Calculated properties

Q: What does r2SCAN give for Ba2F6K [#71]?
A: The average volume per atom is 19.8 Å3/atom.

Task: estimate the rigid-ion Morse (force field) result for B-type Sc2O3 [C2/m].
Answer: average volume per atom 11.6 Å3/atom
Experiment gives Sc2O3 (Ia-3) a volume of 11.80 Å³/atom (diffraction).

Task: estimate the r2SCAN result for D024 Ni3Ti.
Answer: average volume per atom 11.4 Å3/atom
Experimentally, Ni3Ti (P63/mmc) has a volume of 11.67 Å³/atom (diffraction).

Task: estimate the CHGNet 0.3.0 (machine-learned potential) result for BiCa2InS5 [#36] (under 6 GPa).
Answer: average volume per atom 21.3 Å3/atom

Task: estimate the r2SCAN result for Ba2CuGa6Rh [#166].
Answer: average volume per atom 22.0 Å3/atom

Task: estimate the HSE06 result for Al2Mo4Nb3 [#164].
Answer: average volume per atom 16.2 Å3/atom

Task: estimate the r2SCAN+U result for CrO6TeY [#163].
Answer: average volume per atom 12.3 Å3/atom

Q: What does r2SCAN give for AcHRuSi [#129]?
A: The average volume per atom is 18.5 Å3/atom.

Q: What does r2SCAN give for Au6InMn [#12]?
A: The average volume per atom is 17.7 Å3/atom.

Q: What does r2SCAN give for As3Sc5 [#62]?
A: The average volume per atom is 19.8 Å3/atom.

Q: What does r2SCAN give for Al4Au2Y [#62]?
A: The average volume per atom is 18.2 Å3/atom.

Q: What does PET-MAD-S 1.6 (machine-learned potential) give for Ga3InPSb3 [#25]?
A: The average volume per atom is 27.9 Å3/atom.

Q: What does r2SCAN+U give for I2MgO6 [#4]?
A: The average volume per atom is 14.9 Å3/atom.

Q: What does r2SCAN give for Er7Au2Te2 [C2/m]?
A: The average volume per atom is 26.8 Å3/atom.
As measured, it has a volume of 26.43 Å³/atom (293 K, diffraction).

Task: estimate the vdW-DF2 result for AlMg4Sn [#123].
Answer: average volume per atom 26.8 Å3/atom

Q: What does PBEsol give for Mo3As [Pm-3n]?
A: The average volume per atom is 14.8 Å3/atom.

Task: estimate the r2SCAN+rVV10 result for Cs3KS4 [#71].
Answer: average volume per atom 36.7 Å3/atom

Task: estimate the LDA result for Ta [#227].
Answer: average volume per atom 17.9 Å3/atom
Measurements on Ta (P-421m) find a volume of 18.44 Å³/atom (295 K, diffraction).

Q: What does r2SCAN give for FeRu4V5 [#123]?
A: The average volume per atom is 13.2 Å3/atom.

Task: estimate the r2SCAN result for As2Cu3W [#115].
Answer: average volume per atom 14.7 Å3/atom

Q: What does GFN1-xTB (tight binding) give for Al2GaPAs2 [Imm2]?
A: The average volume per atom is 22.1 Å3/atom.

Task: estimate the r2SCAN result for La2Pd4Si3Sn [#115].
Answer: average volume per atom 19.4 Å3/atom

Task: estimate the r2SCAN result for H4MgNiSr [#198].
Answer: average volume per atom 11.6 Å3/atom
In experiments on it, the volume is 11.71 Å³/atom (diffraction).

Q: What does r2SCAN+rVV10 give for Pd2Se3Ta [#11]?
A: The average volume per atom is 21.0 Å3/atom.

Q: What does r2SCAN+D3(BJ) give for FeCl2F6 [R-3] (at 4.5 GPa)?
A: The average volume per atom is 12.8 Å3/atom.

Q: What does MACE-MPA-0 (machine-learned potential) give for Ce3LuSSeTe2 [#6]?
A: The average volume per atom is 27.2 Å3/atom.

Q: What does HSEsol give for Ag2Au2Pt [#8]?
A: The average volume per atom is 16.4 Å3/atom.

Q: What does r2SCAN give for CaLiN [#33]?
A: The average volume per atom is 14.0 Å3/atom.

Q: What does PBEsol give for Al3As2GaP2 [#6]?
A: The average volume per atom is 21.6 Å3/atom.

Q: What does HSE06 give for ReRh2 [Cmcm] (at 7.5 GPa)?
A: The average volume per atom is 13.4 Å3/atom.

Task: estimate the r2SCAN result for Au2In3PtScY2 [#38].
Answer: average volume per atom 21.7 Å3/atom

Q: What does r2SCAN give for Cd2S2Se6Si3 [#3]?
A: The average volume per atom is 26.1 Å3/atom.